{"compound": "Rh2Pt4In7Sn", "space_group": "Pm", "method": "DFT-PBEsol", "volume [Å³ per atom]": 20.5}
{"compound": "Rh3PtBi4", "space_group": "P2/m", "method": "DFT-r2SCAN", "states at the Fermi level [per eV per atom]": 0.61}
{"compound": "SrBiO2Br", "space_group": "Cmcm", "system": "V(O), in the growth limit that most favours this defect", "method": "r2SCAN with HSE06 band edges", "remark": "further charges may be stable", "formation energy with Fermi level at valence band top (charge +2) [eV]": -2.53, "formation energy with Fermi level at valence band top (charge +1) [eV]": -0.47, "formation energy with Fermi level at valence band top (charge 0) [eV]": 1.59, "formation energy with Fermi level at valence band top (charge -1) [eV]": 5.50, "formation energy with Fermi level at valence band top (charge -2) [eV]": 9.79}
{"compound": "RuWO6", "space_group": "P2/m", "method": "r2SCAN+rVV10", "formation energy [eV per atom]": -1.49}
{"compound": "La2Ir3PdGa4", "space_group": "P-4m2", "method": "DFT-r2SCAN", "resistivity times mean free path along worst axis [×10⁻¹⁶ Ω m²]": 32.1}
{"compound": "Pd5PtAs", "space_group": "P4/mmm", "method": "DFT-r2SCAN", "interband ε2 (0.5 eV)": 90, "interband ε2 (0.75 eV)": 61, "interband ε2 (1 eV)": 41, "interband ε2 (1.25 eV)": 27, "interband ε2 (1.5 eV)": 23, "interband ε2 (2 eV)": 18}
{"compound": "Mg4Ta2O9", "space_group": "P6_3/m", "method": "HSE06+BSE", "remark": "doubtful: differences from other cells or methods may come from unequal k-meshes, smearings or other settings", "binding energy of the lowest direct exciton [eV]": 0.951}
{"compound": "Ir2Ga9", "space_group": "Pc", "system": "Ge(Ga) (site 4 of 9), substitution level 1/36", "method": "r2SCAN+SOC", "remark": "doubtful: it includes the strain energy of another functional's geometry", "substitution energy [eV]": 0.38}
{"compound": "cesium tetrahydroborate (CsBH4)", "space_group": "F-43m", "method": "AFQMC on cohesion (against r2SCAN)", "correction by AFQMC to the cohesive energy [eV per atom]": 0.00}
{"compound": "C10H14N4O4S", "space_group": "Fdd2", "method": "r2SCAN+rVV10", "volume [Å³ per atom]": 9.4}
{"compound": "rutile iridium dioxide", "method": "DFT-r2SCAN", "net magnetic moment [μB per atom]": 0.00}
{"compound": "delafossite YCuO2", "space_group": "R-3m", "system": "Zr(Y), in the growth limit that most favours this defect", "method": "r2SCAN with HSE06 band edges", "formation energy with Fermi level in mid gap [eV]": 1.59}
{"compound": "CuZn2V2O8", "space_group": "P-1", "method": "Boltzmann equation in the hybrid HSE06", "remark": "without scattering by spins", "ratio of the best direction's lattice thermal conductivity to the worst's at 300 K by the Boltzmann equation in HSE06": 1.97, "lattice thermal conductivity in its worst direction at 300 K by the Boltzmann equation in HSE06 [W/(m K)]": 3.62, "mean lattice thermal conductivity in HSE06 at 300 K [W/(m K)]": 5.52}
{"compound": "C7H15N3O5", "space_group": "P2_1", "method": "r2SCAN+rVV10", "distance to the next valence band [eV]": 0.00}
{"compound": "C6H10O3", "space_group": "P32", "system": "at 2 GPa", "method": "SCAN+rVV10", "volume [Å³ per atom]": 7.3, "measured": "C6H10O3 (P32) at ambient pressure: volume 8.81 Å³/atom (180 K, diffraction)"}
{"compound": "Bi3SCl7", "space_group": "P3m1", "method": "r2SCAN+rVV10", "band centre from the valence band top (filled shells, Cl 3p) [eV]": -1.90}
{"compound": "4H-silicon carbide", "system": "Si(C)-N(C) pair", "method": "DFT-r2SCAN", "lowest energy found relative to the nearest pair (charge +1, 4.35 Å apart) [eV]": 0.07, "lowest energy found relative to the nearest pair (charge +1, 4.36 Å apart) [eV]": 0.07}
{"compound": "Al2BP2As", "space_group": "P3m1", "method": "DFT-r2SCAN", "remark": "without LO-TO splitting", "highest zone-center phonon frequency [cm⁻¹]": 698}
{"compound": "skutterudite Rh2Ge3Se3", "method": "DFT-r2SCAN", "elastic constant (C15) [GPa]": 0.5}
{"compound": "Fe6ZnGe", "space_group": "P-6m2", "method": "DFT-r2SCAN", "mean Bader charge (Fe) [e]": 0.09, "mean Bader charge (Zn) [e]": -0.08, "mean Bader charge (Ge) [e]": -0.47}
{"compound": "Sc5CoIn2", "space_group": "Pbam", "method": "DFT-r2SCAN", "electrons per atom (filled shells, Sc 3d)": 1.8, "band centre from the Fermi level (filled shells, Sc 3d) [eV]": -1.33, "electrons per atom (filled shells, Co 3d)": 7.8, "band centre from the Fermi level (filled shells, Co 3d) [eV]": -2.14, "electrons per atom (filled shells, In 5s)": 1.3, "band centre from the Fermi level (filled shells, In 5s) [eV]": -5.88}
{"compound": "Hf3RhCo2(110) slab", "space_group": "P4/mmm", "system": "8.9-Å-thick slab", "method": "PBEsol+DMFT", "largest lasting moment of a d shell in the paramagnet [μB]": 0.463, "largest instantaneous moment of a d shell [μB]": 1.512, "mass enhancement of the quasiparticles": 1.456}
{"compound": "strontium trisulfide (SrS3)", "space_group": "P-42_1m", "system": "As(S), 2c (0, 0.5, 0.19)", "method": "r2SCAN with HSE06 band edges", "remark": "further charges may be stable", "zero phonon line (hole capture at charge -1) [eV]": 1.32, "relaxation energy (hole capture at charge -1) [eV]": 0.46, "mean phonon energy (hole capture at charge -1) [meV]": 26, "lower bound on the Huang Rhys factor (hole capture at charge -1)": 17.2, "classical barrier to nonradiative capture (hole capture at charge -1) [eV]": 0.41, "emission peak if radiative (hole capture at charge -1) [eV]": 0.87}
{"compound": "BiMn(BO3)2", "space_group": "P-1", "method": "r2SCAN+U", "remark": "without LO-TO splitting", "highest zone-center phonon frequency [cm⁻¹]": 1299}
{"compound": "C18H10Cl2O2S2", "space_group": "P-1", "method": "r2SCAN+rVV10", "formation energy [eV per atom]": -0.10}
{"compound": "MgHf2Pd3", "space_group": "P4/mmm", "method": "DFT-r2SCAN", "unscreened plasma energy of free electrons [eV]": 5.27, "least unscreened plasma energy over polarisations [eV]": 4.30, "lowest plasmon [eV]": 12.17, "plasmonic quality −ε1/ε2 at 633 nm": 0.87, "sunlight absorbed by an opaque piece [%]": 37, "daylight through a 10 nm film [%]": 50}
{"compound": "Pd3Zn", "space_group": "P-6m2", "method": "MACE-MPA-0 (machine-learned potential)", "volume [Å³ per atom]": 15.2}
{"compound": "monoclinic As2Se3", "space_group": "P21/c", "system": "Be on As's site", "method": "the study of a defect (r2SCAN+rVV10, along one configuration coordinate)", "width of the defect's emission band at half its height, at 300 K [eV]": 0.29, "defect's Huang-Rhys factor": 10.7}
{"compound": "Co2FeAl(110)/TiNiSn(110)", "method": "r2SCAN+rVV10", "shortest distance across [Å]": 2.44, "interface dipole [eV]": 0.309}
{"compound": "C3H7ClFN", "space_group": "P2_1/c", "method": "r2SCAN+rVV10 shifted to the HSE06 gap", "onset of direct absorption at 1 per μm [eV]": 6.97, "computed onset above band gap [eV]": 0.03, "onset of direct absorption at 10 per μm [eV]": 7.20, "direct absorption at 589 nm [per μm]": 0.00, "efficiency of an ideal solar cell 0.5 μm thick by direct absorption [%]": 0.0}
{"compound": "MnNi14Al", "space_group": "P4/mmm", "method": "DFT-r2SCAN", "site moments (Mn) [μB]": 3.51, "site moments (Al) [μB]": -0.04}
{"compound": "Rh4IrPt3", "space_group": "C2/m", "method": "DFT-r2SCAN", "resistivity times mean free path along worst axis [×10⁻¹⁶ Ω m²]": 5.47}